Within PBEsol, Zr2NbCN2 in P3m1 is found to have a min. optical phonon freq. at Γ (imag. as negative) of 142.9 cm⁻¹, a ρph(300 K) in the ab plane of 26.86 uOhm cm, a c-axis resistivity due to electron-phonon scattering at 300 K of 22.90 uOhm cm, a λe-ph of 0.861 and an electron mean free path (EMFP) at 300 K of 4.082 nm. 1T-HfS2 was studied in r2SCAN+rVV10, where its formation energy per atom equals -1.81 eV/atom. NiAs-type ScTe was studied in PBEsol, where its volume equals 24.5 Å³/atom. Within PBE, TmAg2In in Fm-3m is found to have a calculated E_gap of 0.00 eV. Cs4RhSbCl12 in P4/mmm was studied in r2SCAN+rVV10, where its volume equals 29.3 Å³/atom. CuAu3S2 in C2/c was studied in DD-r2SCANH with spin-orbit coupling, where its DD-r²SCANH direct–fundamental gap difference Eg,dir − Eg equals 0.10 eV. BaSrMo2O8 in I-4 was studied in PBEsol, where its ε(0) equals 10.1. When BaSrMo2O8 (alloy, I41/a) is measured, the static permittivity is 10.58 (95% dense, 295 K, dielectric measurement at 5 MHz). Li2MgHfO4 in I-4m2 was studied in r²SCAN, where its formation energy per atom equals -3.01 eV/atom. Within PET-OMat-S (machine-learned potential), KScN2I2 in P4/mbm (remark: without LO-TO splitting) is found to have a highest-frequency Γ mode without LO–TO splitting of 1803 cm⁻¹. TlRhF4 in C2/c was studied in r²SCAN, where its theoretical density equals 7.15 g/cc and its cohesive energy per atom equals 3.74 eV/atom. Na3(BF4)F2 in P21/m was studied in r2SCAN+rVV10 (remark: without LO-TO splitting), where its highest-frequency Γ mode without LO–TO splitting equals 1142 cm⁻¹. Within r²SCAN, K2NbSbO6 in I4/mmm is found to have a calculated E_gap of 2.69 eV. Ca3CrSbO3 in P63/m was studied in r2SCAN+rVV10, where its theoretical density equals 3.94 g/cc, its formation energy with respect to competing phases equals 152 meV atom⁻¹ and its cohesive energy per atom equals 5.06 eV/atom. TiWPtCu in P4mm was studied in r2SCAN+SOC, where its density of states within about 0.2 eV of the Fermi energy equals 0.889 states/eV per atom and its mean carrier speed at the Fermi energy equals 2.230 10⁵ m/s. LiNi2O4 in Fd-3m (double counting: fixed, kelvin: 600) was studied in PBEsol+DMFT at 600 K with a fixed double counting, where its relative DMFT spectral weight of the magnetic ions at the poorer gap edge (taken as 0 for no gap or a gap set by a wide band) equals 0.0 %. ScAgS2 in P3m1 was studied in SevenNet-0 (machine-learned potential), where its B0 equals 62 GPa. CaSrNF in R3m (biaxially strained by +1% in the (0001) plane, cell otherwise fixed) was studied in PBEsol, where its ε(0) equals 23.2. Within r2SCAN+rVV10, Rb6Zn2Te7 in Cmmm is found to have a theoretical density of 4.22 g/cc, a formation energy with respect to competing phases of 71 meV atom⁻¹ and a cohesive energy per atom of 2.64 eV/atom. Within r2SCAN with the coupling to phonons, NaPb4S5 in I4/m is found to have a linear specific heat coefficient at the r2SCAN level of 12.30 mJ/(mol K²). alpha-Ti was studied in r²SCAN, where its volume equals 17.3 Å³/atom. Measurements on Ti (P63/mmc) find a volume of 17.64 Å³/atom (diffraction). Within Boltzmann equation in PET-MAD, on a structure that the potential relaxed and DFT didn't, BaAg2P4 in Fddd (temperature: 300) is found to have a mean phonon thermal conductivity κph at 300 K from the Peierls-Boltzmann equation with a learned interatomic potential of 0.87 W/mK, a BTE-calculated κ_latt in the direction of easiest heat flow at 300 K (ML interatomic potential) of 1.29 W/mK, a smallest principal value of the MLIP-based BTE lattice thermal conductivity tensor at 300 K of 0.21 W/mK, a lattice thermal conductivity anisotropy ratio κ_max/κ_min at 300 K (BTE, machine-learned potential) of 6.02, a mean phonon thermal conductivity κph at 300 K for isotopically pure material (Boltzmann transport, machine-learned force field) of 0.87 W/mK and a phonon ⟨Γ/ω⟩ at 300 K (MLIP, BTE) of 7.4 %. Within r²SCAN, V3AsSe3 in P63/m is found to have a volume of 20.5 Å³/atom. SnTa2O5Cl2 in I4/mmm was studied in r2SCAN+rVV10, where its theoretical density equals 6.11 g/cc and its cohesive energy per atom equals 6.08 eV/atom. Ga2AlNAs2 in I-4m2 was studied in PBE (remark: without LO-TO splitting), where its highest-frequency Γ mode without LO–TO splitting equals 442 cm⁻¹.